Simulation summary

We ran r2SCAN meta-GGA on orthorhombic AgAu<sub>5</sub>Zn<sub>2</sub> (Pbam) and found that its unscreened Drude plasma energy is 7.12 eV, its lowest bare plasma energy over all polarisations is 6.98 eV, its localised surface plasmon Q factor (−ε<sub>1</sub>/ε<sub>2</sub>) for 633 nm light is 2.4, its solar energy absorption of an opaque layer is 21 %, its daylight transmittance of a 10 nm film is 47 % and its spectral extent of optical hyperbolicity is 0.00 eV. We ran r2SCAN+rVV10 on orthorhombic K<sub>2</sub>CuSnCl<sub>5</sub> (Cmc2<sub>1</sub>) and found that its energy above the convex hull is 48 meV atom⁻¹, its cohesive energy is 3.35 eV per atom, its density is 3.17 g/cm^3 and its formation energy per atom including spin-orbit coupling is -1.564 eV per atom. When orthorhombic Na<sub>2</sub>Ge<sub>4</sub>O<sub>9</sub> (Pca2<sub>1</sub>) is calculated with SevenNet-0 (machine-learned potential) (remark: without LO-TO splitting), the ω<sub>max</sub>(Γ) is 823 cm-1. When HgS (Pmmn) is calculated with HSE06 hybrid DFT, the theoretical lowest direct bandgap is 0.90 eV, the theoretical band gap including spin-orbit coupling is 0.90 eV and the theoretical smallest direct gap including spin–orbit coupling (SOC) is 0.90 eV. In the lab, HgS (P3121) shows a band gap of 2.1 eV (red form). When monoclinic RuCu<sub>2</sub>O<sub>5</sub> (C2/m) is calculated with r2SCAN meta-GGA, the N(E) within ~0.4 eV of E<sub>F</sub> is 0.561 states/eV per atom. When the monolayer TiS<sub>3</sub>/W(110) interface is calculated with r2SCAN+rVV10 with HSE06 band edges (remark: the sheet didn't stay whole; this method failed a lab check: a barrier's change between two contacts, against spectra), the n-SBH is -0.0239 eV and the p-SBH is 1.14 eV. When scheelite-type yttrium orthovanadate is calculated with r2SCAN0, the theoretical direct band gap is 5.544 eV. In the lab, YVO4 (zircon, I41/amd) shows a band gap of 3.8 eV (single crystal, optical absorption and reflectance). When hexagonal ordered LiTa<sub>0.5</sub>Nb<sub>0.5</sub>O<sub>2</sub> (P-6m2) is calculated with r2SCAN meta-GGA, the phonon cutoff frequency is 731 cm-1, the highest zone-centre LO frequency is 731 cm-1, the average phonon frequency is 384 cm-1, the θ<sub>D</sub> (from mean phonon frequency) is 736 K, the largest frequency gap in the phonon band structure is 0 cm-1 and the zero-point vibrational energy (ZPVE) is 71.4 meV atom⁻¹. When the (010) surface plane of orthorhombic ruthenium monoboride (Immm) (thickness t = 12.3 Å) is calculated with r2SCAN+SOC, the N(E) within ~0.2 eV of E<sub>F</sub> is 0.455 states/eV per atom. When monoclinic ZnGa<sub>4</sub>Sn (C2/m) is calculated with r2SCAN meta-GGA, the partial DOS of Zn 3d states at E<sub>F</sub> per eV and Zn atom is 0.013, the partial DOS of Ga 4s states at E<sub>F</sub> per eV and Ga atom is 0.087, the partial DOS of Ga 4p states at E<sub>F</sub> per eV and Ga atom is 0.31, the partial DOS of Sn 5s states at E<sub>F</sub> per eV and Sn atom is 0.086 and the partial DOS of Sn 5p states at E<sub>F</sub> per eV and Sn atom is 0.38. When the (001) surface plane of tetragonal AgCuIn<sub>2</sub>Se<sub>4</sub> (I-4) (outermost layer a half layer of Se, subsurface CuIn, from the bulk band edges) is calculated with r2SCAN+rVV10, the surface ionization energy is 4.82 eV. We ran r2SCAN meta-GGA on tetragonal Ca<sub>2</sub>Ga<sub>3</sub>Al<sub>4</sub>Ge (P-4m2) and found that its partial DOS of Ca 3d states at E<sub>F</sub> per eV and Ca atom is 0.13, its partial DOS of Ga 4s states at E<sub>F</sub> per eV and Ga atom is 0.046, its partial DOS of Ga 4p states at E<sub>F</sub> per eV and Ga atom is 0.20, its partial DOS of Al 3p states at E<sub>F</sub> per eV and Al atom is 0.11, its partial DOS of Ge 4s states at E<sub>F</sub> per eV and Ge atom is 0.079 and its partial DOS of Ge 4p states at E<sub>F</sub> per eV and Ge atom is 0.18. When triclinic CuTaO<sub>3</sub> (P-1) is calculated with r2SCAN meta-GGA, the volume per atom is 12.8 Å³ per atom. We ran r2SCAN meta-GGA on tetragonal MoMn<sub>2</sub>GaN (P4/mmm) and found that its Mn quadrupolar coupling magnitude is 52.6 MHz, its Mn NQR frequency ν<sub>NQR</sub> (highest line) is 15.6 MHz, its principal component of the electric field gradient at the gallium site is 3.41 ×10²¹ V/m², its asymmetry parameter η of the Ga EFG tensor is 0.62, its Ga quadrupolar coupling magnitude is 14.1 MHz and its Ga NQR frequency ν<sub>NQR</sub> (highest line) is 7.49 MHz. We ran r2SCAN meta-GGA on the (215) surface plane of tetragonal Ti<sub>3</sub>W<sub>5</sub>Ru<sub>2</sub> (P4/mmm) and found that its electron work function is 4.04 eV. When orthorhombic ScCrO<sub>4</sub> (C222<sub>1</sub>) is calculated with r2SCAN+U, the T<sub>C</sub> is 32 K, the mean-field critical temperature is 45 K, the asymptotic Curie temperature is 45 K, the magnon band width is 46 meV, the spin wave stiffness parameter D<sub>sw</sub> is 73 meV Å² and the exchange stiffness coefficient is 0.38 pJ/m. When tetragonal TaPd<sub>2</sub>Pt<sub>5</sub> (I4/mmm) is calculated with r2SCAN meta-GGA, the Drude plasma frequency is 3.55 eV, the RMS Fermi velocity is 2.70 ×10⁵ m/s, the ρλ is 13.5 ×10⁻¹⁶ Ω m², the minimum plasma energy ħω_p is 2.58 eV, the plasma frequency along the direction where it is highest is 3.94 eV and the product of bulk resistivity and mean free path (ρ<sub>0λ</sub>) along the optimal axis is 11.4 ×10⁻¹⁶ Ω m². When YTiP2 (R-3m) is calculated with PET-MAD-S 1.6 (machine-learned potential), the elastic stiffness coefficient c<sub>44</sub> is 87.40 GPa, the Poisson's ratio (Voigt–Reuss–Hill average) is 0.241, the longitudinal acoustic velocity (polycrystalline average) is 6.561 km s⁻¹, the transverse elastic wave velocity in the polycrystal is 3.833 km s⁻¹ and the Debye temperature from elastic constants is 475.6 K. When CsKHgPb (Ama2) is calculated with DFT (PBEsol), the bulk modulus B is 12 GPa. When cubic MgO(100) contacted by cubic ErMg(100) is calculated with r2SCAN+rVV10 with HSE06 band edges (remark: this method failed a lab check: a barrier's change between two metals on one substrate; 4f levels left out), the n-SBH is 1.59 eV and the p-SBH is 5.11 eV. When tetragonal SrRh<sub>4</sub>Sb<sub>2</sub> (I4/mcm) is calculated with r2SCAN+rVV10, the largest atomic magnetic moment is 0.29 μ_B, the spontaneous magnetization is 0.11 T, the magnitude of the spin polarization at the Fermi level is 23 % and the energy of the lowest non-ferromagnetic order relative to the ferromagnetic state is 5 meV per magnetic atom. When orthorhombic KTbMo<sub>2</sub>O<sub>8</sub> (Pbcn) is calculated with r2SCAN meta-GGA (remark: 4f levels left out), the energy above the convex hull is 0.0 meV atom⁻¹ and the density is 4.61 g/cm^3. We ran r2SCAN meta-GGA on Zn3Ge3N4 (P-3m1) and found that its volume per atom is 13.0 Å³ per atom. We ran HSE06 + SOC on TeSe2 (P-3m1) and found that its intrinsic a-axis conductivity per unit relaxation time (σ<sub>a</sub>/τ) at T = 300 K is 0.059 ×10¹⁸ per Ω m s, its intrinsic a-axis conductivity per unit relaxation time (σ<sub>a</sub>/τ) at T = 600 K is 0.90 ×10¹⁸ per Ω m s, its intrinsic a-axis conductivity per unit relaxation time (σ<sub>a</sub>/τ) at T = 900 K is 2.9 ×10¹⁸ per Ω m s, its intrinsic c-axis conductivity per unit relaxation time (σ<sub>c</sub>/τ) at T = 300 K is 0.045 ×10¹⁸ per Ω m s, its intrinsic c-axis conductivity per unit relaxation time (σ<sub>c</sub>/τ) at T = 600 K is 0.51 ×10¹⁸ per Ω m s and its intrinsic c-axis conductivity per unit relaxation time (σ<sub>c</sub>/τ) at T = 900 K is 1.4 ×10¹⁸ per Ω m s.